Calculated properties

crystal; space group; system; method; calculated electronic band gap [eV]; experiment
CaNi₃ZnAl; P2/m, no. 10; -1.5% strain applied along the [100] axis; r2SCAN+rVV10; 0.0; -
Ta; Pm-3n; -; HSEsol; 0.0; Ta (phase not stated): band gap = 0 eV (a metal, no gap)
LiTlTcBr₆; P3̄1c, no. 163; -; r2SCAN+rVV10; 1.4; -
rock-salt GaTe; Fm3̄m, no. 225; -; TASK; 0.0; GaTe (C2/m): band gap = 1.65 eV (micro-photoluminescence)